When orthorhombic Cu6La2Ba4O13 in Fmmm is calculated with r2SCAN and HSE06, the max. polar LO freq. is 676 cm-1.
We ran r2SCAN0 on tetragonal Zn2Lu2AsSbO2 in P4mm and found that its calculated minimum direct energy gap is 2.061 eV.
When monoclinic WGaNaO5 in C2/c is calculated with r2SCAN, the avg. Bader vol. (Na) is 9.0 Å^3, the avg. Bader vol. (Ga) is 8.8 Å^3, the avg. Bader vol. (W) is 8.5 Å^3 and the avg. Bader vol. (O) is 15.2 Å^3.
When orthorhombic NiMg2La in Cmcm is calculated with r2SCAN, the superconducting T_c for a Coulomb pseudopotential of 0.10 is 1.6 K and the superconducting T_c for a Coulomb pseudopotential of 0.16 is 0.57 K.
We ran HSE06 on orthorhombic CoRhMo2 in Pmmm (+2.4% uniaxial strain along [001]) and found that its calculated band gap E_g is 0.00 eV.
Experiment gives ThOs2 (Fd-3m) a volume of 19.13 Å³/atom (diffraction). When ThOs2 in Fd-3m is calculated with r2SCAN, the average volume per atom is 19.0 Å^3/atom.
When tetragonal V2InLuO8 in I-4m2 is calculated with CHGNet 0.3.0 (machine-learned potential) (remark: without LO-TO splitting), the highest-frequency Γ mode without LO–TO splitting is 875 cm-1.
We ran r2SCAN on ScPd7Te2 in I4/mmm and found that its real part ε_1 of the complex permittivity for 633 nm light is -2.2 and its absorptive part ε_2 of the complex permittivity for 633 nm light is 27.
We ran r2SCAN+U on NiFe2(PO4)2 in P21/c and found that its electric field gradient V_zz at P is 2.53 ×10²¹ V/m² and its EFG asymmetry parameter η at the P site is 0.06.
When PtCo (CuAuI type, P4/mmm) is measured, the ordered moment is 1.6 μB (for Co, ordered). We ran MS-B86bl on rhombohedral PtCo in R3m and found that its density of electronic states g(E) within roughly 0.4 eV on either side of the Fermi level is 0.956 states/eV per atom, its spin polarization P close to the Fermi level is -40.22 % and its largest local spin magnetic moment μ_spin is 1.969 μ_B.
When trigonal PtZrSe2Te2 in P3m1 (+1.5% uniaxial strain along [11-20]) is calculated with rVV10, the density of electronic states g(E) within roughly 0.2 eV on either side of the Fermi level is 0.236 states/eV per atom, the E_strain is 1.526 meV atom⁻¹ and the uniaxial stress σ (positive in tension) is 1.255 GPa.
In the lab, unstrained MgSe (zincblende, F-43m) shows a band gap of 4.0 eV. We ran HSE06 on rock-salt magnesium selenide (+4.5% biaxial strain in the (110) plane) and found that its calculated band gap E_g is 2.21 eV.
We ran HSE06 on monoclinic MnSrSi2O6 in C2/c and found that its calculated band gap E_g is 4.77 eV.
We ran r2SCAN+rVV10 with HSE06 band edges on a S-for-Cl substitution in hexagonal ErPrH2Cl4 in P-6m2 (site 2h at 1/3 2/3 0.37, in equilibrium with the phases into which the crystal would decompose) and found that its formation energy E_f of the defect with charge +1 for a Fermi level at the top of the valence band is -0.62 eV, its formation energy E_f of the defect with charge 0 for a Fermi level at the top of the valence band is 3.10 eV and its formation energy E_f of the defect with charge -1 for a Fermi level at the top of the valence band is 4.99 eV.
When Si substituting for Ge in ZrGe in Pnma (1 in 16) is calculated with r2SCAN, the density of electronic states g(E) within roughly 0.4 eV on either side of the Fermi level is 0.290 states/eV per atom.
When monoclinic PaMnCa2O6 in P2_1/c is calculated with r2SCAN+U, the electron effective mass along [010] is 3.2 m0 and the electron effective mass along [100] is 3.2 m0.
Experimentally, P (phase not stated) has a density of 1.82 g/cm³ (300 K). Experimentally, P (plastic crystal phase) has a shear modulus of 1.8 GPa. Experimentally, P (red) has a bulk modulus of 10.9 GPa (298 K). Experimentally, P (white, I-43m) has a Young's modulus of 4.61 GPa and a Poisson's ratio of 0.335. When P in P-3m1 is calculated with r2SCAN+rVV10, the rigidity modulus is 29.3 GPa, the Young's modulus E is 68.3 GPa, the Poisson's ratio (μ) is 0.16, the ρ is 2.38 g/cm3, the bulk modulus B is 17.4 GPa and the elastic anisotropy index Aᵁ is 11.
When NiGeSe in P213 is calculated with r2SCAN, the ρ is 7.15 g/cm3, the formation energy with respect to competing phases is 37 meV atom⁻¹, the cohesive energy of the solid is 3.98 eV atom⁻¹ and the electronic density of states at the Fermi level N(E_F) is 0.12 per eV per atom.
We ran r2SCAN+rVV10 on trigonal Gd2GeI2 in P-3m1 and found that its rms vibrational amplitude of gadolinium along a single axis at T = 0 K is 0.035 Å, its rms vibrational amplitude of germanium along a single axis at T = 0 K is 0.041 Å and its rms vibrational amplitude of iodine along a single axis at T = 0 K is 0.043 Å.
We ran r2SCAN with HSE06 band edges on a P-on-Al antisite in tetragonal ordered Ga0.75Al0.25P in I-42m (in the growth that favours it most) and found that its formation energy with the Fermi level at midgap is 1.82 eV.
We ran r2SCAN+rVV10 on Fm-3m KCl(100) on Fm-3m GeTe(100) and found that its interface separation energy is 0.300 J/m^2, its closest atomic contact across the interface is 3.51 Å and its interface dipole potential is -0.634 eV.
When a Ta-on-Sr antisite in hexagonal Ta2Sr4O9 in P6_3/m (site 2b at 0 0 0) is calculated with HSE06 (remark: further charges may be stable; From another starting structure this defect rearranged the whole cell, so a lower form exists, its energies are upper limits, and its levels may be wrong), the E(3-/1-) - E_VBM is 5.54 eV and the E_CBM - E(3-/1-) is 0.35 eV.
When Ca2PF in Pmmn is calculated with PET-MAD-S 1.6 (machine-learned potential), the average volume per atom is 21.4 Å^3/atom.
We ran r2SCAN+rVV10 on orthorhombic AuRb4OI in Cmcm and found that its average volume per atom is 37.4 Å^3/atom.